Simulation summary

HSE06 gives monoclinic Ni6OF11 (space group Cm, #8) a calculated band gap Eg of 2.92 eV.
HSE06 gives Cs4In2S5 (space group P-1) a calculated band gap Eg of 3.28 eV.
HSE06 gives orthorhombic Cu2HgSnTe2Se2 (space group Fmm2, #42) a calculated band gap Eg of 0.18 eV.
HSE06 predicts that the (0 1 0) face of monoclinic YNbO4 (yttrium orthoniobate) (space group P2/c, #13) (film thickness 10.8 Å) has a calculated band gap Eg of 4.73 eV. Experimentally, bulk YNbO4 (monoclinic fergusonite, C2/c) has a band gap of 4.55 eV (powder, UV-vis diffuse reflectance).